Simulation summary

crystal & space group & case & experiment & functional & volume [Å3/atom] \\
\hline
rock-salt yttrium monosulfide & Fm-3m & - & volume 20.65 Å³/atom (diffraction) & DFT (LDA) & 19.9 \\
InSnCl3 & Cmcm & - & - & r2SCAN+rVV10 & 28.9 \\
Co20Mn3B6 & Fm-3m & - & - & DFT (r2SCAN) & 9.8 \\
Al2CaSi2 & P-3m1 & - & volume 21.11 Å³/atom (diffraction) & PET-OMAD-S (machine-learned potential) & 20.6 \\
Pt2AgRu & P3m1 & - & - & DFT (r2SCAN) & 15.3 \\
ZrTiW2N4 & I-4m2 & - & - & DFT (r2SCAN) & 10.4 \\
TcPtB & R-3m & - & - & DFT (r2SCAN) & 12.0 \\
Li6CoMnN4 & I222 & +0.75% biaxial strain in the (001) plane & - & PET-OMat-S (machine-learned potential) & 9.2 \\